Calculated properties

compound, space group, case, theory, remark, result, expt.
Cu₇Ge₈Sb₅S₂₄, P1, (110) surface, r²SCAN+rVV10, perhaps lowered by a distortion, surface energy 0.5 J/m2, -
CuAs₂O₆, C2/c, -, r²SCAN+U, -, "electrons per atom (filled shells, Cu 3d) 9.1; band centre from the valence band top (filled shells, Cu 3d) -3.30 eV; electrons per atom (filled shells, As 4s) 0.5; band centre from the valence band top (filled shells, As 4s) -9.65 eV; electrons per atom (filled shells, As 4p) 1.2; band centre from the valence band top (filled shells, As 4p) -5.68 eV", -
CaAu₅In₂, Immm, -, r²SCAN, -, width of hyperbolic range 0.00 eV; mean interband ε2 from 800 to 2500 nm 51, -
Y₂AuAg₃, P4mm, -, HSE, -, bulk modulus 82 GPa, -
CsWF7, Pa-3, -, r²SCAN, -, energy above hull 0.0 meV/atom; cohesive energy 4.67 eV/atom; density 4.97 g/cm³; formation energy with spin-orbit coupling -3.015 eV/atom, -
Na₂Pb₃USe₆, C2/m, -, HSE, -, computed least direct gap 2.14 eV, -
massicot (lead(II) oxide), -, Pb self-interstitial, r²SCAN+rVV10 with HSE06 band edges, further charges may be stable, zero phonon line (hole capture at charge +1) 2.05 eV; relaxation energy (hole capture at charge +1) 0.50 eV; emission peak if radiative (hole capture at charge +1) 1.55 eV; emission width at 300 K (hole capture at charge +1) 0.40 eV, -
C₁₁H₁₉Cl₄N₃O₂Sn, P1̄, -, r²SCAN+rVV10, -, "electrons per atom (filled shells, Cl 3p) 5.5; band centre from the valence band top (filled shells, Cl 3p) -1.10 eV", -
Hf₃Ta₄C₇, P1̄, "substitutional W impurity at the Hf site (site 2 of 2), 1 out of 6", r²SCAN+rVV10, -, substitution energy 2.9 eV, -
HgMg4S5, I-4, -, PBE0, -, computed band gap 4.1 eV, -
Ga₃AlP₄, I4̄2m, "P vacancy, at the allowed chemical potentials that minimize its formation energy", r²SCAN with HSE06 band edges, further charges may be stable, formation energy with Fermi level at valence band top (charge -3) 8.66 eV, -
La₄RhPS₂, P2/m, -, r²SCAN+rVV10, -, unscreened plasma energy of free electrons 2.36 eV; least unscreened plasma energy over polarisations 1.51 eV; lowest plasmon 11.87 eV; sunlight absorbed by an opaque piece 64 %; daylight through a 10 nm film 45 %; width of hyperbolic range 0.00 eV, -
Ba₃CeMgS₆, R3̄c, -, r²SCAN+rVV10, -, energy above hull 0.0 meV/atom; cohesive energy 5.11 eV/atom; density 4.43 g/cm³, -
GeSi₄C₅, I4̄, -, r²SCAN, -, volume 11 Å³/atom, -
AgPd₂(PO₄)₂, Fddd, -, r²SCAN, -, bulk over shear modulus 1.88; longitudinal sound speed 5.32 km/s; transverse sound speed 2.97 km/s; mean sound speed 3.30 km/s; Debye temperature 431 K; minimum lattice thermal conductivity 1.2 W/(m K), -
potassium hexafluorogermanate, P3̄m1, substitutional As impurity at the Ge site, r²SCAN with HSE06 band edges, further charges may be stable, emission width at 300 K (hole capture at charge -1) 0.87 eV, -
Cu₂NiPS₄, I4̄, -, HSE, -, sizes of the largest moments within atomic spheres (Ni) 0.88 μB, -
IrPCl₂, P3m1, -, r²SCAN+rVV10, -, gap slope with pressure -22.1 meV/GPa; computed gap slope with log volume 0.82 eV; computed least direct gap slope with log volume 0.71 eV; hydrostatic bulk modulus 37.0 GPa, -
ZnIn₄P₄S, R3m, Zn 2p3/2 core level, HSE, -, binding energy from the valence band top 1018.88 eV, -
KAg2F3, Cmc21, -, r²SCAN, -, hole mass (along c) 2.5 m_e; hole mass (along b) 3.8 m_e; hole mass (along a) 17 m_e, -
MgPd12Ga3, P4/mmm, -, r²SCAN, -, permittivity at 633 nm (ε1) -2.4; permittivity at 633 nm (ε2) 28, -
ZrPtZn, P-62m, -, r²SCAN, -, computed band gap 0.0 eV, -
Zn2VO4(OH), Pnma, -, r²SCAN, -, energy of formation -1.9 eV/atom, -
Ca₂Ga₂O₅, Ima2, uniaxial [010] strain of +2.4%, HSE, -, computed band gap 3.8 eV, -
P63/mmc Zr3Al3C5(0001) on P63/mmc SrCuAs(0001), -, -, r²SCAN+rVV10, -, shortest distance across 2.80 Å; interface dipole 1.59 eV, -
CsScGeCl₆, P312, -, r²SCAN+rVV10, -, field gradient Vzz (Cl) -6.17 ×10²¹ V/m²; field gradient's asymmetry (Cl) 0.53; quadrupole coupling size (Cl) 12.2 MHz; highest NQR line (Cl) 6.37 MHz, -
fcc Pt(111)/α-BiTaO₄(010) interface, -, -, r²SCAN+rVV10, this method failed a lab check: work of separation, work of separation 0.75 J/m², -
4H-germanium, P6₃/mmc, -, r²SCAN, -, thermal pressure at 300 K (a) 1.4 MPa/K; thermal pressure at 300 K (b) 1.4 MPa/K; thermal pressure at 300 K (c) 1.4 MPa/K, -
ErPd3S4, Pm-3n, -, r²SCAN, -, mean Bader basin volume (Er) 14.9 Å³; mean Bader basin volume (Pd) 17.9 Å³; mean Bader basin volume (S) 19.6 Å³, -
Ga₂AlB₂P₅, R3m, -, PET-MAD-S 1.6 (machine-learned potential), -, lowest optical phonon at the zone centre (negative if imaginary) 42.64 cm⁻¹, -
tetragonal strontium magnesium tungstate, -, -, DD-RSH-CAM with spin-orbit coupling, -, computed band gap 5.8 eV, "optical gap 3.6 eV (at room temperature, from the onset of optical absorption)"
substitutional As on the Si site at the Ti₃SiC₂(0001)/4H-SiC(0001) interface, -, 0.76×10¹⁴/cm², r²SCAN, carriers limit the shift; an idealized interface; this method failed its lab check on Si and Ge, shift of the electron barrier (doped less clean) -0.11 eV, -